First-principles data

[r²SCAN+U] monoclinic MoCsP2O7 (space group P2_1/c): electron density of states mass = 6.2 m_e, effective density of conduction states at 300 K = 3.8e+20 per cm³, distance to the next conduction band of its spin = 0.00 eV, hole mass = 8.3 m_e, hole density of states mass = 13 m_e, effective density of valence states at 300 K = 1.2e+21 per cm³
[DFT-r2SCAN] L10 NiFe (space group P4/mmm), +1.5% biaxial strain in the (110) plane, other dimensions held: net moment = 1.79 μB per atom [expt.: unstrained Fe0.5Ni0.5 (alloy, Fm-3m): saturation moment per atom 1.65 μB (magnetisation)]
[DFT-PBEsol] monoclinic Pd2Cr (space group P2_1/m), (001) biaxial strain, ε = -2.4%: longest distance from Pd to its first shell of neighbours = 2.771 Å, strain normal to the (001) plane = 2.830 %
[DFT-r2SCAN] Mn3Co8Si5 (space group Pm-3m): states at the Fermi level = 0.19 per eV per atom
[DFT-r2SCAN] VRu2Zn (space group P4/mmm): volume = 13.3 Å³ per atom
[r²SCAN+rVV10] tetragonal BiSr2 (space group I4/mmm): reflectance (450 nm) = 47 %, reflectance (550 nm) = 36 %, reflectance (633 nm) = 31 %, reflectance (650 nm) = 31 %
[DFT-HSE06] SiO2/Si(111) abrupt interface with La substituted for Si, sheet concentration of 1.95×10¹⁴ atoms/cm² (remark: includes band bending; a lone dopant may differ; an idealized interface; this method failed its lab check): potential step from the dopant (rise of SiO2's bands against Si's) = 0.30 eV
[DD-RSH-CAM] orthorhombic Mg3SSe2 (space group Immm), at a pressure of 10 GPa: calculated band gap = 3.39 eV
[DFT-HSE06] rhombohedral CoCaF6 (space group R-3m), lattice parameters set to BaCoF6 values: largest spin moment on one atom = 3.615 μB
[r²SCAN+rVV10] TbZn(110)/PdCoO2(01-12): work of separation = 3.21 J/m², shortest distance across = 2.14 Å, contact potential = -1.41 eV
[r²SCAN+rVV10] orthorhombic AlAgO2 (space group Pna2_1): bulk modulus = 125 GPa
[r²SCAN with HSE06 band edges] rhombohedral Ba7ZrB6O18 (space group R-3), Ba_Zr, at the chemical potential limit most favorable to the defect (remark: further charges may be stable): formation energy with Fermi level at valence band top (charge -2) = 4.86 eV
[DFT-r2SCAN] cubic RhLuPo (space group F-43m): sunlight absorbed by an opaque piece = 60 %, daylight through a 10 nm film = 33 %, mean interband ε2 from 800 to 2500 nm = 9.1
[BLYP] orthorhombic Pd2NiNb3Ti6 (space group Cmmm), shear strain of +3.38% between the [100] and [001] directions: density of states within about 0.4 eV of the Fermi level = 1.062 states/eV per atom
[vdW-DF3-opt1] C27H20OSe2 (space group P-1): hole mass (harmonic mean over directions) = 4.986 m_e
[DFT (LDA)] rhombohedral SnNi4 (space group R-3m), lattice parameters set to Cu4Sn values: net moment = 0.34 μB per atom
[r²SCAN+rVV10] As2SO6(001)/SnO2(101): work of separation = 0.71 J/m², shortest distance across = 1.93 Å, interface dipole = 0.17 eV
[DFT-r2SCAN] Ti6Ga2C (space group Fm-3m) (remark: elastically unstable): density = 5.34 g/cm³
[DFT-r2SCAN] orthorhombic Sn2Al2Sr2Ba (space group Immm): plasma frequency = 2.19 eV, rms Fermi velocity = 4.48 ×10⁵ m/s, resistivity times mean free path = 48.0 ×10⁻¹⁶ Ω m², lowest plasma frequency = 0.79 eV, highest plasma frequency = 2.81 eV, resistivity times mean free path along best axis = 28.3 ×10⁻¹⁶ Ω m²
[DFT-r2SCAN] trigonal GaMoTaC (space group P-3m1): mean interband ε2 from 800 to 2500 nm = 32
[DFT-r2SCAN] monoclinic Zn3Pd2Hf2 (space group C2/m): plasma frequency = 4.01 eV, rms Fermi velocity = 4.99 ×10⁵ m/s, resistivity times mean free path = 16.8 ×10⁻¹⁶ Ω m², lowest plasma frequency = 3.67 eV, highest plasma frequency = 4.57 eV, resistivity times mean free path along best axis = 14.5 ×10⁻¹⁶ Ω m²
[DFT-r2SCAN] Ag2MnGeS4 (space group I-4), (110) surface, ending in half a plane of AgMn over S, from the bulk band edges: surface ionization energy = 6.34 eV
[DFT-r2SCAN] hexagonal La2Si3O9 (space group P6_3/m): highest polar longitudinal frequency = 1088 cm-1
[RPA, on RPBE's structures] monoclinic AlZn5Ni6 (space group C2/m), (001) surface, sites: 2: adsorption energy of CO in the RPA = -1.17 eV
[DFT-r2SCAN] orthorhombic Gd2GeB2O8 (space group Pbcn), at a temperature of 600 K: frequency below which heat is carried (50%) = 59 cm-1, frequency below which heat is carried (90%) = 417 cm-1
[DFT-HSE06] Sn5Si3 (space group Amm2): lowest optical phonon at the zone centre (negative if imaginary) = 38.73 cm⁻¹
[r²SCAN+rVV10] monoclinic C6H4BrClO (space group P2_1/c): field gradient Vzz (O) = 14.5 ×10²¹ V/m², field gradient's asymmetry (O) = 0.78, quadrupole coupling size (O) = 8.95 MHz, highest NQR line (O) = 2.46 MHz, field gradient Vzz (Br) = 77.6 ×10²¹ V/m², field gradient's asymmetry (Br) = 0.10
[r²SCAN0] cubic BiPdLa (space group F-43m): isotropic shear modulus = 38.8 GPa, isotropic Young's modulus = 100 GPa, isotropic Poisson's ratio = 0.290, elastic constant C11 = 142 GPa, elastic constant C12 = 48.6 GPa, elastic constant C13 = 48.6 GPa [expt.: Young's modulus 83 GPa (half-Heusler, polycrystal, spark plasma sintered, PEM)]
[r²SCAN+U] Sr2V0.375Ti0.625O4 (space group I4/mmm), random alloy: volume = 13.5 Å³ per atom
[rSCAN] rhombohedral TaAu3Se3S (space group R3m) (remark: doubtful: it includes the strain energy of another functional's geometry): energy of formation = -0.38 eV per atom
[DFT-r2SCAN] VW14Mo (space group Cmmm) (remark: metallic, and in good metals electrons carry most of the heat): bulk over shear modulus = 2.03, longitudinal sound speed = 5.35 km/s, transverse sound speed = 2.92 km/s, mean sound speed = 3.25 km/s, Debye temperature = 387 K, minimum lattice thermal conductivity = 0.99 W/(m K)
[OFR2] orthorhombic Sr2Si5N8 (space group Pmn2_1): energy of formation = -1.26 eV per atom